| compound | space group | case | theory | remark | result | experimental value |
|---|---|---|---|---|---|---|
| Ag$_2$GeTe$_2$S | Cmc2$_1$, no. 36 | substitutional fluorine impurity at the sulfur site (F$_{S}$), in the growth that favours it most | r2SCAN+rVV10 with HSE06 band edges | - | formation energy at the VBM for charge state -1 0.79 eV | - |
| TiMnCo4Sn2 | P4/mmm | 1 + 1 superlattice | PET-OMat-S (machine-learned potential) | - | compression modulus 156 GPa | - |
| AlPtTa | I4mm, no. 107 | - | GGA-PBEsol | - | electronic density of states near the Fermi level (within about 0.2 eV) 0.312 states/eV per atom; average electron speed at the Fermi level 4.275 10⁵ m/s; G$_H$ 89.64 GPa; Young's modulus E in the Hill approximation 235.6 GPa; elastic stiffness constant C$_{11}$ 297.9 GPa; elastic stiffness constant C$_{12}$ 179.1 GPa | - |
| C$_3$H$_7$NO | P$\bar{1}$, no. 2 | - | r2SCAN+rVV10 | - | number of electrons in occupied 2p states per N atom 2.9; occupied N 2p band center relative to the valence band maximum -4.23 eV | - |
| Hf2S3 | C2/m | (010) surface, 10.6 Å film | GGA-PBEsol | - | specific surface energy 0.80 J m-2 | - |
| β-BiAgSe$_2$ | - | at 6 GPa | HSE06+BSE | - | median optical excitation energy 2.674 eV | - |
| LaNi4In | Cmmm | - | r²SCAN | - | compression modulus 128 GPa | - |
| Ru$_6$Zr$_5$Sb | Immm, no. 71 | - | r²SCAN | - | density of states at the Fermi energy 0.43 per eV per atom | - |
| PbI$_2$ | P3m1, no. 156 | atomically thin sheet, 1 layer | rVV10 | - | cleaving energy 0.25 J m-2 | - |
| AlLa$_4$Si | R3m, no. 160 | - | r²SCAN | - | number of electrons in occupied 3p states per Si atom 2.8; mean energy of the filled silicon 3p states measured from the Fermi level -1.84 eV | - |
| C$_5$H$_5$Br$_5$ | P2$_1$/c, no. 14 | - | r2SCAN+D3(BJ) | - | V/N 16.3 A^3/atom | volume = 16.50 Å³/atom (150 K, diffraction) |
| Co$_3$Ti$_2$Zr$_3$ | Cmcm, no. 63 | - | r²SCAN | - | product of resistivity and electron mean free path along the least favourable axis 46.0 ×10⁻¹⁶ Ω m² | - |
| Mo$_2$NbS$_2$Se$_4$ | Cm, no. 8 | atomically thin sheet, 2 layers | r2SCAN+D3(BJ) | - | cleaving energy 0.51 J m-2 | - |
| RuRh$_2$O$_6$ | P4$_2$/mnm, no. 136 | - | r²SCAN | - | logarithmic volume derivative of the magnetic moment 11.5; bulk modulus B 263 GPa | - |
| Ga$_4$Mg$_5$ | C2/m, no. 12 | - | r²SCAN | metallic, and in good metals electrons carry most of the heat | bulk modulus divided by modulus of rigidity 2.27; compressional wave velocity 4.76 km/s; shear wave velocity 2.50 km/s; Debye velocity 2.80 km/s; θ$_{Debye}$ 307 K; amorphous limit of the lattice thermal conductivity 0.74 W/m-K | - |
| LiGaSe2 | Pna21 | - | r²SCAN | signs depend on the cell's orientation | SHG tensor component d$_{33}$ 19.7 pm/V; SHG tensor component d$_{31}$ -8.78 pm/V; SHG tensor component d$_{32}$ -7.69 pm/V | - |
| La2InBi5 | Cmmm | (110) surface, ending in La over Bi and, on the other side, ending in 2 Bi over La | r2SCAN+rVV10 | - | average surface formation energy 0.73 J m-2; azimuthally averaged mean surface stress (tensile > 0) 0.8 N/m | - |
| AlY | Cmcm, no. 63 | - | r²SCAN | - | hyperbolic bandwidth 0.00 eV; interband ε$_2$ averaged over 800–2500 nm 38 | - |
| C$_{20}$H$_{13}$NO$_2$ | P2$_1$, no. 4 | - | r2SCAN+rVV10 | - | energy separation between the two highest valence bands 0.00 eV | - |
| ordered PbSe$_{0.75}$S$_{0.25}$ | Cm, no. 8 | - | LDA | doubtful: it includes the strain energy of another functional's geometry | formation enthalpy -0.31 eV/atom | - |
| RbIO$_2$F$_2$ | Pca2$_1$, no. 29 | - | r²SCAN | - | distance between the nearest iodine and oxygen atoms 1.78 Å; distance between the nearest iodine and fluorine atoms 2.01 Å; distance between the nearest rubidium and fluorine atoms 2.82 Å | - |
| Na5Nd4Si4O16F | I-4 | Er on Na's site, site 8g at 0.09 0.39 0.48 | r2SCAN with HSE06 band edges | - | number of unpaired electrons outside 4f shells in charge state +2 0.00; number of unpaired electrons outside 4f shells in charge state +1 1; number of unpaired electrons outside 4f shells in charge state 0 0.00 | - |
| NpSrLi$_2$Br$_8$ | P$\bar{1}$, no. 2 | - | r2SCAN+U | - | total magnetic moment per atom 0.25 Bohr magnetons per atom | - |
| InZnPdIr | Pmmm, no. 47 | - | r²SCAN | - | color coordinate L* 78; CIELAB a* 0.00; CIE 1976 b* coordinate 5; C*$_{ab}$ 5 | - |
| orthorhombic Bi$_2$SiO$_5$(100)/cubic PtP$_2$(110) stack | - | - | r2SCAN+rVV10 with HSE06 band edges | - | ΔE$_v$ (Bi$_2$SiO$_5$ relative to PtP$_2$) -2.13 eV | - |
| BiYK$_2$Te$_4$ | P2/m, no. 10 | (001) facet | r2SCAN+rVV10 | - | specific surface energy 0.48 J m-2 | - |
| Ni$_3$Ge$_2$ | Pnma, no. 62 | - | r²SCAN | - | unscreened plasma energy of the conduction electrons 3.70 eV; minimum principal-axis bare plasma energy ħω_p,min 2.70 eV; position of the lowest plasmon resonance 18.25 eV; localized surface plasmon resonance quality factor −ε$_1$/ε$_2$ at 633 nm 0.36; solar absorptance α$_s$ (opaque) 40 %; visible transmittance T$_{vis}$ at a film thickness of 10 nm 33 % | - |
| Pt3IrS8 | R-3m | - | r2SCAN+rVV10 | - | density of states at the Fermi energy 0.43 per eV per atom | - |
| Cu2InGaTe4 | I-42m | - | r2SCAN + spin-orbit coupling | - | depth of the split-off band below the valence-band maximum 0.52 eV; spin-orbit-induced spin splitting in the valence band 0.00 meV; spin-splitting coefficient α$_{VB}$ 0.15 eV Å; magnitude of the conduction-band spin splitting 32 meV; spin-splitting strength α in the conduction band 0.84 eV Å | - |
| Tl$_2$RbCs$_3$F$_9$ | P$\bar{3}$m1, no. 164 | - | r²SCAN | - | real part of the relative permittivity at 633 nm 1.8; optical dielectric constant (imaginary part, 633 nm) 0.74 | - |
| Li2TeO4 | P4122 | (100) surface | the study of adsorption in HSE06 (starting from r2SCAN's structures) | - | H adsorption energy (HSE06) -0.03 eV | - |
| As$_2$Se$_3$ | P$\bar{3}$m1, no. 164 | - | HSE03 | - | calculated band gap 0.80 eV | As2Se3 (amorphous): optical gap = 1.76 eV (298 K, Tauc gap) |